Formula & Symmetry & experiment & Method & Remark & Result \\
\hline
AlOCl & Pmmn, no. 59 & - & RPBE & it relaxed far from the starting structure & calculated least direct gap 5.78 eV \\
Ba₅Bi₃F & I4/mcm, no. 140 & - & hybrid DFT (HSE06) & - & calculated least direct gap 1.03 eV \\
stibnite Sb₂S₃ & - & smallest direct gap = 1.72 eV (single crystal, direct, optical absorption) & hybrid DFT (HSE06) & - & calculated least direct gap 1.96 eV \\
Ca4AuSb3 & P21/c & - & DFT (r2SCAN) & - & calculated least direct gap 1.10 eV \\
BaCaF₄ & P4/mmm, no. 123 & - & hybrid DFT (HSE06) & - & calculated least direct gap 8.49 eV; calculated band gap with spin-orbit coupling 8.19 eV \\
Ca₂SiO₄ & C2/c, no. 15 & - & hybrid DFT (HSE06) & - & calculated least direct gap 6.00 eV; calculated band gap with spin-orbit coupling 6.00 eV \\
Ga₂Te₂S & Imm2, no. 44 & - & hybrid DFT (HSE06) & - & calculated least direct gap 2.43 eV; calculated band gap with spin-orbit coupling 2.02 eV; calculated least direct gap with spin-orbit coupling 2.22 eV \\
Sr₁₁InSb₉ & Iba2, no. 45 & - & hybrid DFT (HSE06) & - & calculated least direct gap 1.48 eV; calculated band gap with spin-orbit coupling 1.28 eV; calculated least direct gap with spin-orbit coupling 1.37 eV \\
LiBaScSe₃ & Cmcm, no. 63 & - & DFT (r2SCAN) & - & calculated least direct gap 1.72 eV \\
NaLi₅Br₆ & C2/m, no. 12 & - & hybrid DFT (HSE06) & - & calculated least direct gap 6.00 eV; calculated band gap with spin-orbit coupling 5.81 eV; calculated least direct gap with spin-orbit coupling 5.81 eV \\
Ba₂Sm₂Mn₄O₁₁ & Ibam, no. 72 & - & hybrid DFT (HSE06) & 4f levels left out & calculated least direct gap 3.04 eV \\
CaCo(CO₃)₂ & R3̄, no. 148 & - & hybrid DFT (HSE06) & - & calculated least direct gap 4.76 eV \\
ZnSb2O3Cl2 & Pnma & - & hybrid DFT (HSE06) & - & calculated least direct gap 5.02 eV; calculated band gap with spin-orbit coupling 4.95 eV; calculated least direct gap with spin-orbit coupling 4.98 eV \\
CsSb4O6Cl & P6/mmm & - & hybrid DFT (HSE06) & - & calculated least direct gap 4.03 eV; calculated band gap with spin-orbit coupling 3.93 eV; calculated least direct gap with spin-orbit coupling 4.04 eV \\
NH₄Ni(HCO₂)Cl₂ & C2/c, no. 15 & - & hybrid DFT (HSE06) & - & calculated least direct gap 5.20 eV \\
RbSn₃Cl₇ & C2/m, no. 12 & - & hybrid DFT (HSE06) & - & calculated least direct gap 3.40 eV; calculated band gap with spin-orbit coupling 3.07 eV; calculated least direct gap with spin-orbit coupling 3.34 eV \\
Ca₂In₃PaTe₆ & C2/m, no. 12 & - & r2SCAN+rVV10 & - & calculated least direct gap 0.56 eV; calculated band gap with spin-orbit coupling 0.40 eV \\
BeTiN₂ & P3m1, no. 156 & - & hybrid DFT (HSE06) & - & calculated least direct gap 3.02 eV \\
LaSe₂F & C2/m, no. 12 & - & hybrid DFT (HSE06) & - & calculated least direct gap 1.32 eV; calculated band gap with spin-orbit coupling 1.10 eV \\
Na3VSi4O11·H2O & P-1 & - & hybrid DFT (HSE06) & - & calculated least direct gap 3.40 eV \\
Cs₃TbBi₂Te₆ & C2/m, no. 12 & - & hybrid DFT (HSE06) & 4f levels left out & calculated least direct gap 2.33 eV \\
MnGa₂I₆Cl₂ & C2/m, no. 12 & - & hybrid DFT (HSE06) & - & calculated least direct gap 3.26 eV; calculated band gap with spin-orbit coupling 3.02 eV \\
LaAlO₃ & Imma, no. 74 & LaAlO3 (R-3c): band gap = 5.6 eV (single crystal, optical measurement) & hybrid DFT (HSE06) & - & calculated least direct gap 5.20 eV \\
C₁₉H₃₁ClN₂O & P1, no. 1 & - & hybrid DFT (HSE06) & - & calculated least direct gap 5.75 eV; calculated band gap with spin-orbit coupling 5.70 eV \\